Values from experiment

When TiBe12 (I4/mmm, 26 atoms per cell, powder diffraction) is measured, the volume of the conventional unit cell is 226.4 Å³.
When NaCuO (I4/mmm, Z = 8, diffraction) is measured, the volume of the conventional unit cell is 367.4 Å³.
When Ag6Mo2ClO7F3 (P3m1, Z = 1, diffraction) is measured, the volume of the conventional unit cell is 284.4 Å³.
Researchers measured C4H7O5N3S (Cc, 80 atoms per cell, 120 K, diffraction) and found that its volume of the conventional unit cell is 767.4 Å³.
When Mg3Tb (BiF3 type, Fm-3m, 16 atoms per cell) is measured, the volume of the conventional unit cell is 388.4 Å³.
Researchers measured K3FeO2 (P41212, Z = 4, diffraction) and found that its volume of the conventional unit cell is 513.4 Å³.
When H5C6SeBr3 (C2/c, Z = 8, 203 K, diffraction) is measured, the volume of the conventional unit cell is 1879 Å³.
When Ca31Sn20 (I4/mcm, 204 atoms per cell, diffraction) is measured, the volume of the conventional unit cell is 6292 Å³.
Researchers measured Rb2CoCl4 (Pnma, Z = 4, diffraction) and found that its volume of the conventional unit cell is 859.2 Å³.
Researchers measured LiTl (CsCl type, Pm-3m, 2 atoms per cell, 298 K) and found that its volume of the conventional unit cell is 40.35 Å³.
When C10H8FNO4 (P-1, 48 atoms per cell, 293 K, diffraction) is measured, the volume of the conventional unit cell is 488.4 Å³.
Researchers measured YPO4 (I41/amd, 24 atoms per cell, diffraction) and found that its volume of the conventional unit cell is 286.5 Å³.